Calculated properties

## ZnSb2O6 (space group P42/mnm)
r2SCAN results
electron Fröhlich coupling constant: 1.08
electron polaron binding energy: 77 meV
m*_pol (electron): 0.30 m_e
average longitudinal optical (LO) phonon energy: 70 meV

## monoclinic Sr₂La₆Cu₇FeO₂₀ (space group Pm, no. 6)
r²SCAN+U results
bulk modulus −V(∂P/∂V): 147 GPa

## monoclinic Sr₃CaHf₄O₁₂ (space group Pm, no. 6), Nb_Hf center, site 2c at 0.49 0.25 0.97
r²SCAN with HSE06 band edges results
remark: further charges may be stable
emission FWHM at 300 K for hole capture in charge state 0: 0.71 eV

## monoclinic BaPt₂P₃ (space group P2₁/c, no. 14)
r2SCAN results
ΔE(VB1–VB2): 0.07 eV

## orthorhombic MnGeO (space group Imm2, no. 44)
HSE06 results
calculated Eg: 0.00 eV

## trigonal Cs₃NaMo₂O₈ (space group P3̄m1, no. 164)
r2SCAN results
shear elastic modulus: 12.4 GPa
tensile modulus: 32.3 GPa
ν: 0.30
density ρ: 4.30 g/cc
bulk modulus −V(∂P/∂V): 26.9 GPa
universal anisotropy factor AU: 1.6

## tetragonal V₂GaS₄ (space group I4₁/amd, no. 141), +1% uniaxial strain along [110]
HSE06 results
total magnetic moment per atom: 0.00 μB/atom

## monoclinic Sr₃CaNb₄Si₂O₁₄ (space group P2₁, no. 4)
SCAN results
density ρ: 4.98 g/cc

## monoclinic SrTiRuO₆ (space group P2, no. 3)
r2SCAN results
magnetization: 0.19 T
degree of spin polarisation at the Fermi energy: 100 %

## orthorhombic Y₃AsTe₂ (space group Immm, no. 71)
r²SCAN+rVV10 results
Fermi-level DOS projected onto Y 4d orbitals (per eV per Y atom): 0.70
Fermi-level DOS projected onto As 4s orbitals (per eV per As atom): 0.004
Fermi-level DOS projected onto As 4p orbitals (per eV per As atom): 0.057
Fermi-level DOS projected onto Te 5s orbitals (per eV per Te atom): 0.006
Fermi-level DOS projected onto Te 5p orbitals (per eV per Te atom): 0.071

## inverse spinel MgIn₂O₄ (space group Imma, no. 74), at 600 K
r2SCAN results
lattice thermal conductivity κL in the a direction: 8.7 W/(m·K)
LTC along the b-axis: 9.5 W/(m·K)
lattice thermal conductivity along the c axis: 8.1 W/(m·K)

## cubic Zn₄B₆O₁₂Se (space group I4̄3m, no. 217)
r2SCAN results
energy above the hull (EAH): 0.0 meV/atom
cohesive energy Ec: 5.71 eV/atom
density ρ: 4.39 g/cc

## In2TiH6 (space group C2/m)
r²SCAN+rVV10 results
volume per atom: 10.5 Å³/atom

## orthorhombic Y₃IrSn (space group Cmcm, no. 63)
r2SCAN results
D(EF) with spin-orbit interaction: 0.75 per eV per atom

## triclinic LiFe₂I₂Br₆ (space group P1̄, no. 2)
r²SCAN+U+rVV10 results
energy above the hull (EAH): 138 meV/atom
density ρ: 3.78 g/cc
spin-orbit-corrected formation energy per atom: -0.649 eV/atom

## monoclinic Y₂ZnO₄ (space group C2/m, no. 12), Cl_O center, site 4i at 0.3 0 0.93
HSE06 results
transition level (-/+) above Ev: 2.95 eV
transition level (-/+) below Ec: 1.68 eV

## hexagonal Na₅V₃F₁₂ (space group P6̄2m, no. 189)
r²SCAN+U results
spin polarization P of the electric current: 100 %

## Ga3AlBr6 (space group Cmc21)
r²SCAN + SOC results
valence-band spin-splitting energy: 8 meV
spin splitting of the conduction band: 0.00 meV
conduction-band spin-splitting coefficient α: 0.10 eV Å

## rhombohedral AgAl₇ (space group R3̄m, no. 166)
r2SCAN results
worst-axis ρ0λ: 9.48 ×10⁻¹⁶ Ω m²

## CdI2-type VI₂ (space group P3̄m1, no. 164)
r²SCAN+U+rVV10 and HSE06 results
centre of the most intense infrared absorption band: 192 cm⁻¹
infrared intensity IIR of the strongest IR-active phonon: 157 km/mol
combined IR intensity of all vibrational modes: 177 km/mol
highest polar longitudinal optical phonon frequency: 222 cm⁻¹

## monoclinic SiSe₂F₅ (space group C2/m, no. 12)
r²SCAN+rVV10 results
fraction of daylight transmitted by a 10-nm-thick film: 97 %
width of the hyperbolic region: 0.97 eV
average interband contribution to Im(ε) in the 800–2500 nm range: 0.00

## tetragonal LuNi₂Si₂ (103) (space group I4/mmm, no. 139), terminated by Ni over Si
r2SCAN results
work function φ: 4.31 eV

## gamma-PdCl2 (space group P21/c)
r²SCAN + SOC results
remark: The undoped crystal's own electrons and holes change the coefficient by 10 μV/K or more up to 10¹⁸ per cm³ at 600 K and up to 10¹⁹ at 900 K, and the second set's often at heavier doping and lower temperature too. Those values, of which some even have their sign reversed, hang on the gap, and on giving electrons and holes the same relaxation time. r2SCAN usually makes a gap too narrow. HSE06 gives these bands a gap of 2.08 eV
largest principal value of the undoped σ/τ tensor at 600 K: 0.0054 ×10¹⁸ per Ω m s
largest principal value of the undoped σ/τ tensor at 900 K: 0.14 ×10¹⁸ per Ω m s
undoped electrical conductivity over relaxation time along the second principal axis at 600 K: 0.0030 ×10¹⁸ per Ω m s
undoped electrical conductivity over relaxation time along the second principal axis at 900 K: 0.070 ×10¹⁸ per Ω m s
undoped electrical conductivity over relaxation time along the third principal axis at 600 K: 0.0029 ×10¹⁸ per Ω m s
undoped electrical conductivity over relaxation time along the third principal axis at 900 K: 0.070 ×10¹⁸ per Ω m s

## monoclinic La₃NSe₂ (space group C2/c, no. 15)
r²SCAN+rVV10 results
imaginary part of the interband dielectric function at 3 eV: 3.4
imaginary part of the interband dielectric function at 5 eV: 8.1

## Fe5Pt4Ni (space group Pmmm)
AM05 results
total magnetic moment per atom: 1.61 μB/atom

## trigonal Ta₂WSnTe₈ (space group P3m1, no. 156)
r²SCAN+rVV10 results
density of states within about 0.4 eV of the Fermi energy: 0.531 states/eV per atom

## orthorhombic CePt (space group Cmcm, no. 63), +3.6% uniaxial strain along [100]
PBEsol results
a-axis length: 3.925 angstrom
b-axis lattice constant: 10.89 angstrom
unit cell dimension c: 4.237 angstrom
density ρ: 12.30 g/cc
average distance from each atom to its closest neighbor: 2.922 angstrom
smallest first-neighbour distance of platinum: 2.922 angstrom
observed: CePt (Cmcm): a = 3.884, b = 10.845, c = 4.516 Å (diffraction, on the paper's own axes)

## Sr4Al6O12(SO4) (space group I-43m)
r2SCAN results
stiffness coefficient c11: 132 GPa
stiffness coefficient c12: 70.9 GPa
stiffness coefficient c44: 58.0 GPa

## orthorhombic SrMgAgIn₂ (space group Imm2, no. 44)
r2SCAN results
C_abs/V of a small sphere in water (400–700 nm): 19 μm²/μm³
C_abs/V of a small sphere in water (700–1350 nm): 7.2 μm²/μm³

## TaON (space group C2/m), interstitial Ta
r²SCAN with HSE06 band edges results
remark: further charges may be stable
zero-phonon transition energy for hole capture by the q = +3 defect: 2.30 eV
reorganisation energy λ for hole capture by a centre of charge +3: 0.79 eV
average phonon energy for hole capture in charge state +3: 44 meV
classical barrier height Eb for nonradiative h⁺ capture at q = +3: 0.72 eV
luminescence peak if a centre of charge +3 captures a hole radiatively: 1.51 eV
emission FWHM at 300 K for hole capture in charge state +3: 0.53 eV

## YSi (010)/TeO₂ (101), fit 2
r²SCAN+rVV10 results
remark: this method failed a lab check: work of separation
interfacial work of separation: 3.23 J/m²

## orthorhombic Cu₂HgSe₂S (space group Cmc2₁, no. 36)
r2SCAN results
compression modulus: 69 GPa